First-principles data

According to DFT-PBE, BaBe(BF4)F3 in P2_1, monoclinic has a density of 3.46 g/cm³, an energy above competing phases of 29 meV/atom and a cohesive energy of 5.33 eV/atom.
According to DFT-r2SCAN, K3P in P-3c1 has a density of 1.76 g/cm³, an energy above competing phases of -48 meV/atom and a cohesive energy of 1.84 eV/atom.
At the r²SCAN+rVV10 level, Ag2WS4 in I-42m shows a density of 5.23 g/cm³, an energy above competing phases of 106 meV/atom and a cohesive energy of 4.21 eV/atom.
At the r²SCAN+U level, KCrF5 in Immm, orthorhombic shows a density of 3.00 g/cm³.
According to DFT-r2SCAN, Mn4Co3GaC in I4mm, tetragonal has a density of 7.46 g/cm³, a cohesive energy of 4.30 eV/atom and a states at Fermi level of 0.455 per eV per atom.
According to DFT-PBEsol, cesium auride (CsAu) in Pm-3m, cubic ((110) biaxial strain, ε = +0.8%) has a density of 7.577 g/cm³, a mean distance to the nearest neighbour of 3.592 Å, a shortest distance from Au to its first shell of neighbours of 3.592 Å, a longest distance from Au to its first shell of neighbours of 3.623 Å and a strain normal to the (110) plane of -0.496 %. In experiments on unstrained CsAu (CsCl type, Pm-3m), the density is 7.065 g/cm³.
According to DFT-r2SCAN, TiNiP8 in P-31c has a density of 3.87 g/cm³, a cohesive energy of 4.03 eV/atom and a states at Fermi level of 0.30 per eV per atom.
According to DFT-PBE, VIr3 in P6_3/mmc, hexagonal has a density of 18.55 g/cm³, an energy above competing phases of -178 meV/atom, a cohesive energy of 7.36 eV/atom and a states at Fermi level of 0.39 per eV per atom.
According to DFT-r2SCAN, ScVNi6 in P6_3/mmc, hexagonal has a density of 8.04 g/cm³, a cohesive energy of 4.86 eV/atom and a states at Fermi level of 0.382 per eV per atom.
According to DFT-PBEsol, body-centered cubic tantalum has a density of 17.02 g/cm³, a mean distance to the nearest neighbour of 2.841 Å, a lattice constant a of 3.281 Å and a mean distance from Ta to its 8 nearest neighbours of 2.841 Å. Measurements on it find a density of 16.67 g/cm³ (bcc, 298 K) and a = 3.31 Å (bcc).
According to DFT-r2SCAN, KScTe2 in R-3m, rhombohedral has a density of 4.32 g/cm³, an energy above competing phases of -70 meV/atom and a cohesive energy of 3.84 eV/atom.
At the DFT-PBEsol level, Nb2AlC MAX phase in P6_3/mmc, hexagonal shows a density of 6.518 g/cm³, a mean distance to the nearest neighbour of 2.340 Å, a lattice constant a of 3.090 Å, a lattice constant c of 13.85 Å and a mean distance from the Al site to its 6 nearest neighbours of 2.856 Å. Experimentally, it has a density of 6.34 g/cm³ (polycrystal) and a = 3.107, c = 13.888 Å (X-ray diffraction).